DFT results

formula & space group & case & experimental value & theory & remark & result \\
\hline
hcp metallic silver & #194 & at 3 GPa & - & PET-OMat-S (machine-learned potential) & - & lowest optical phonon at the zone centre (negative if imaginary) 70.52 cm⁻¹ \\
monoclinic Rb$_{2}$TlLuF$_{6}$ & #4 & - & - & HSE06 & - & computed least direct gap 5.37 eV; density 5.36 g/cm³ \\
rock-salt LaS & Fm-3m & - & resistivity = 25 μΩ cm (295 K) & PBEsol & - & resistivity at 300 K 15 μΩ cm \\
rhombohedral ScAlP$_{2}$ & #160 & - & - & PBE & - & formation energy -0.8 eV/atom \\
BaHfV2O8 & P-3m1 & - & - & r2SCAN & with a line 86% as strong at 780 cm⁻¹ & strongest Raman line between 700 and 1400 cm⁻¹ 956 cm⁻¹ \\
rutile hafnium(IV) oxide & - & (001) slab, 6.4 Å film & - & r2SCAN & - & surface ionization energy 6.7 eV \\
Co2Se2ICl & Pmm2 & - & - & PBEsol+DMFT at 600 K & - & magnetic ions' share of the states at the poorer edge of the gap by DMFT, taken as 0 if there is no gap or a wide band sets it 0.0 % \\
wurtzite BP & P63mc & -3.6% biaxial strain in the (11-20) plane & unstrained BP (F-43m): volume = 11.77 Å³/atom (diffraction) & GFN1-xTB (tight binding) & - & volume 11 Å³/atom \\
monoclinic LaMg$_{2}$I$_{7}$ & #11 & - & - & HSE06+D3 & - & computed least direct gap 2.82 eV; computed band gap with spin-orbit coupling 2.52 eV; density 5.11 g/cm³; energy above competing phases 23 meV/atom \\
cubic ZrAuIn & #216 & - & - & r2SCAN & - & computed band gap 0.6 eV \\
ScNiRhSi3 & I4/mmm & - & - & r2SCAN & - & computed band gap 0.0 eV \\
orthorhombic Al$_{2}$In$_{2}$AsSb$_{3}$ & #35 & - & - & r2SCAN & - & computed band gap 0.6 eV \\
SrIrGe3 & I4mm & - & - & r2SCAN & - & formation energy -0.6 eV/atom \\
tetragonal HfSiS & #129 & - & - & r2SCAN+rVV10, for the best-conducting or the mean polarisation & - & energy of the lowest plasmon for the best-conducting or the mean polarisation 21.00 eV \\
rhombohedral Hg$_{2}$SeS & #160 & - & - & HSE06+D3 & - & magnetic moment 0.0 μB/atom \\
rhombohedral Mn$_{2}$FeNbO$_{6}$ & #146 & - & - & r2SCAN+U & - & magnetic moment 0.0 μB/atom \\
trigonal Ca$_{5}$Ge$_{5}$H$_{2}$Br$_{14}$ & #156 & - & - & r2SCAN & - & electron effective mass 0.08 m_e \\
trigonal MgCd$_{2}$Se$_{3}$ & #156 & - & - & PET-OMAD-S (machine-learned potential) & - & elastic constant C44 12.00 GPa; Poisson's ratio (Hill average) 0.373; longitudinal speed of sound in a polycrystal 3.713 km/s; transverse speed of sound in a polycrystal 1.670 km/s; elastic Debye temperature 185.8 K \\
monoclinic CoMnSiO$_{4}$ & #9 & - & - & a study of an altermagnet's splitting in HSE06 (with r2SCAN+U's k-mesh correction) & from a coarse k-mesh & mean altermagnetic splitting in HSE06 0.044 eV \\
monoclinic CsNaO & #14 & - & - & r2SCAN+rVV10 & - & density 4.22 g/cm³; energy above competing phases 31 meV/atom; cohesive energy 2.84 eV/atom \\
aluminium antimonide & - & +3% biaxial strain in the (110) plane, other dimensions held & unstrained AlSb (sphalerite, F-43m): band gap = 1.58 eV (300 K, indirect) & PBEsol & - & computed band gap 0.9 eV \\
tetragonal AgAl & #141 & - & - & PBE & - & density of states within about 0.2 eV of the Fermi level 0.352 states/eV per atom; mean Fermi velocity 10.07 10⁵ m/s; Drude plasma energy (mean over directions) 8.215 eV; Drude plasma energy (in the basal plane) 8.455 eV; Drude plasma energy (along c) 7.713 eV; resistivity times mean free path, ρλ (mean over directions) 8.343 10⁻¹⁶ Ω m² \\
tetragonal CoAsO$_{4}$ & #82 & - & - & r2SCAN+U & - & magnetic moment 0.0 μB/atom \\
monoclinic Ba$_{3}$Y$_{2}$Cu$_{2}$PtO$_{10}$ & #12 & - & volume = 14.38 Å³/atom (diffraction) & r2SCAN & - & volume 14 Å³/atom \\
trigonal B$_{2}$NP & #156 & - & - & PBEsol & - & lowest optical phonon at the zone centre (negative if imaginary) 267.1 cm⁻¹ \\
monoclinic Sr$_{3}$ZnSi$_{2}$O$_{8}$ & #15 & - & - & r2SCAN & - & magnetic moment 0.0 μB/atom \\
cubic ScNbTc$_{4}$ & #216 & - & - & r2SCAN & - & volume 16 Å³/atom \\
tetragonal La$_{2}$MgMnO$_{6}$ & #87 & - & - & PBE & - & density 6.35 g/cm³; energy above competing phases -56 meV/atom; cohesive energy 6.11 eV/atom \\
EuCr2SiB5 & Imm2 & - & - & PBE & - & bulk modulus 192 GPa \\
HgPd2S3 & P-3m1 & - & - & r2SCAN & - & density 7.40 g/cm³; energy above competing phases 31 meV/atom; cohesive energy 3.28 eV/atom; states at Fermi level 0.13 per eV per atom \\
orthorhombic Ba$_{3}$Mn$_{4}$As$_{2}$P$_{4}$ & #25 & transition: Néel & - & r2SCAN fit to orders, mean field & - & mean-field Néel temperature by the fit to orders 1357 K \\
monoclinic BeMn$_{2}$Si$_{2}$O$_{7}$ & #4 & - & - & r2SCAN+U+rVV10 & - & density 3.76 g/cm³ \\